{"compound": "rhombohedral CsTcP2O8", "space_group": "R-3, rhombohedral", "method": "r2SCAN", "spin polarization of the current [%]": 100}
{"compound": "rhombohedral GaV3Nb2", "space_group": "R-3m, rhombohedral", "method": "r2SCAN", "smallest vanadium–vanadium separation d_min [Å]": 2.45, "minimum V–Ga interatomic distance [Å]": 2.59, "minimum Nb–Ga interatomic distance [Å]": 2.88}
{"compound": "cubic GaCdSc2", "space_group": "Fm-3m, cubic", "method": "r2SCAN", "mean atomic volume [A^3/atom]": 20.2}
{"compound": "rhombohedral In2MgGeO6", "space_group": "R3, rhombohedral", "method": "r2SCAN", "vibrational frequency with the highest IR intensity [1/cm]": 472, "integrated intensity of the strongest infrared absorption band [km/mol]": 2113, "total IR intensity [km/mol]": 6921, "ω_LO,max [1/cm]": 679}
{"compound": "orthorhombic InBa3P3", "space_group": "Pnma, orthorhombic", "method": "r2SCAN", "bulk modulus K [GPa]": 35}
{"compound": "monoclinic Y4S3", "space_group": "C2/m, monoclinic", "method": "r2SCAN", "density of states at the Fermi level [per eV per atom]": 0.45}
{"compound": "orthorhombic BiYSrBaO6", "space_group": "P222, orthorhombic", "method": "r2SCAN", "formation energy relative to the convex hull [meV atom⁻¹]": 18, "cohesive energy E_c [eV atom⁻¹]": 5.38, "ρ_calc [g/cm³]": 6.66, "energy of formation including the spin-orbit interaction [eV atom⁻¹]": -2.607}
{"compound": "orthorhombic Ag6Sc5Ca", "space_group": "Immm, orthorhombic", "method": "r2SCAN", "unscreened Drude plasma energy [eV]": 4.32, "lowest principal unscreened plasma frequency [eV]": 3.98, "lowest bulk plasmon energy [eV]": 11.07, "plasmonic figure of merit −ε′/ε″ at 633 nm": 0.39, "solar absorptance of an opaque sample [%]": 40, "VLT (10 nm film) [%]": 50}
{"compound": "monoclinic CdHg5S6", "space_group": "Cm, monoclinic", "method": "HSE06", "computed smallest valence-to-conduction band separation at the same k-point [eV]": 0.63, "ρ_calc [g/cm³]": 6.99, "energy relative to the most stable decomposition products [meV atom⁻¹]": 1}
{"compound": "Sr4TiRuO8", "space_group": "Cmmm", "method": "r2SCAN", "remark": "without LO-TO splitting", "ω_max(Γ) [1/cm]": 792}
{"compound": "NaCdPO4", "space_group": "I-4", "system": "+3% biaxial strain in the (100) plane", "method": "HSE06+BSE", "lowest direct exciton binding energy [eV]": 1.209, "E_X (lowest bright state) [eV]": 4.356, "real part of the complex refractive index at 589 nm with excitonic effects": 1.671}
{"compound": "hexagonal Co3Zr7", "space_group": "P63mc, hexagonal", "method": "r2SCAN", "real part of the dielectric function at 633 nm": -2.2, "imaginary part of the relative permittivity at 633 nm": 28}
{"compound": "tetragonal VYO4", "space_group": "I41/amd, tetragonal", "system": "+3% [001]/[100] shear strain", "method": "HSE06+BSE", "lowest direct exciton binding energy [eV]": 1.059, "E_X (lowest bright state) [eV]": 4.064, "real part of the complex refractive index at 589 nm with excitonic effects": 2.101, "measured": "unstrained VYO4 (I41/amd): refractive index = 1.97 (at 800 nm)"}
{"compound": "triclinic WRbF6", "space_group": "P-1, triclinic", "method": "r2SCAN+U", "depth of the opposite-spin VBM below the overall VBM [eV]": 3.78, "opposite-spin CBM relative to the overall CBM [eV]": 0.48}
{"compound": "orthorhombic Cr2SrB6", "space_group": "Immm, orthorhombic", "method": "r2SCAN", "computed bandgap [eV]": 0.00}
{"compound": "Sr5Zn2Bi5", "space_group": "C2/m", "method": "r2SCAN+rVV10", "ρλ along the worst axis [×10⁻¹⁶ Ω m²]": 302}
{"compound": "monoclinic GaY5Se5", "space_group": "C2/m, monoclinic", "method": "r2SCAN+rVV10", "elastic stiffness C11 [GPa]": 114, "elastic stiffness C12 [GPa]": 21.3, "elastic stiffness C13 [GPa]": 36.2, "elastic stiffness C22 [GPa]": 170, "elastic stiffness C23 [GPa]": 20.9, "elastic stiffness C33 [GPa]": 123}
{"compound": "trigonal Mo2Mg4O9", "space_group": "P-3c1, trigonal", "system": "ISPIN = 1", "method": "r2SCAN+U", "ρ_calc [g/cm³]": 4.58}
{"compound": "tetragonal CsHI2", "space_group": "I4/mcm, tetragonal", "system": "[100] axis strained by -1.5%, remaining dimensions unchanged", "method": "r2SCAN", "harmonic mean of the directional hole effective masses [m₀]": 1.089, "strain energy E_s [meV atom⁻¹]": 0.488, "σ (uniaxial, tension positive) [GPa]": -0.255}
{"compound": "cubic Nb2Sr2O7", "space_group": "Fd-3m, cubic", "method": "HSE06", "computed bandgap [eV]": 2.24, "measured": "Nb2Sr2O7 ((110) layered perovskite, Cmc21): band gap = 4.1 eV"}
{"compound": "MoSi2-type AlAu2", "system": "biaxial ε_∥ = +0.5%, (001) plane", "method": "SOGGA", "lowest optical phonon frequency at Γ (imaginary shown as negative) [1/cm]": 97.94}
{"compound": "orthorhombic La2OSe2", "space_group": "Pnma, orthorhombic", "system": "at T = 600 K", "method": "r2SCAN+rVV10", "median heat-carrier speed in the least thermally conductive direction [km s⁻¹]": 1.2, "median relaxation time τ of the heat carriers in the most thermally resistive direction [ps]": 11}
{"compound": "monoclinic Zn2BiLi3O6", "space_group": "C2/m, monoclinic", "method": "r2SCAN", "bismuth 6s occupation number per atom": 1.0, "mean energy of the filled bismuth 6s states measured from the valence band edge [eV]": -8.85, "bismuth 6p occupation number per atom": 1.1, "mean energy of the filled bismuth 6p states measured from the valence band edge [eV]": -4.30, "zinc 3d occupation number per atom": 10, "mean energy of the filled zinc 3d states measured from the valence band edge [eV]": -4.31}
{"compound": "tetragonal In2PN", "space_group": "P-4m2, tetragonal", "method": "r2SCAN", "mean atomic volume [A^3/atom]": 20.2}
{"compound": "RbK5As2", "space_group": "P3m1", "method": "HSE06", "computed bandgap [eV]": 0.66}
{"compound": "C5H11CoNO7S", "space_group": "P21", "method": "r2SCAN+rVV10", "mean Bader effective charge Q_B of N [e]": -1.13, "mean Bader effective charge Q_B of H [e]": 0.42, "mean Bader effective charge Q_B of Co [e]": 1.42, "mean Bader effective charge Q_B of C [e]": 0.79, "mean Bader effective charge Q_B of O [e]": -1.26, "mean Bader effective charge Q_B of S [e]": -0.02}
{"compound": "tetragonal AuTi3", "space_group": "P4/mmm, tetragonal", "method": "PET-OMat-S (machine-learned potential)", "mean atomic volume [A^3/atom]": 17.1, "measured": "AuTi3 (Pm-3m): volume = 17.83 Å³/atom (diffraction)"}
{"compound": "BaPtZn2", "space_group": "R3m", "method": "r2SCAN", "spectral extent of optical hyperbolicity [eV]": 0.00, "average interband contribution to Im(ε) in the 800–2500 nm range": 31}
{"compound": "orthorhombic SnAg5Sr6", "space_group": "Cmmm, orthorhombic", "method": "r2SCAN", "minimum Sr–Ag interatomic distance [Å]": 3.38, "minimum Sr–Sn interatomic distance [Å]": 3.40}
{"compound": "Sr3Ge5", "space_group": "Fdd2", "method": "r2SCAN", "smallest germanium–germanium separation d_min [Å]": 2.49, "minimum Sr–Ge interatomic distance [Å]": 3.28}
{"compound": "Na2PdSe2", "space_group": "Cmc21", "method": "r2SCAN", "remark": "signs depend on the cell's orientation", "r51 (electronic contribution) [pm/V]": -3.43, "r33 (electronic contribution) [pm/V]": -1.16, "r13 (electronic contribution) [pm/V]": -1.97, "r42 (electronic contribution) [pm/V]": 0.66, "r23 (electronic contribution) [pm/V]": 0.83}
{"compound": "InGaZnO4", "space_group": "R3m", "system": "Na substituting for In, 1 in 7", "method": "r2SCAN", "a [Å]": 3.333, "length of lattice vector c [Å]": 25.44, "doped-site bond distance d_avg, averaged over the 6 nearest neighbours [Å]": 2.363, "relative change in mean atomic volume [%]": 0.111}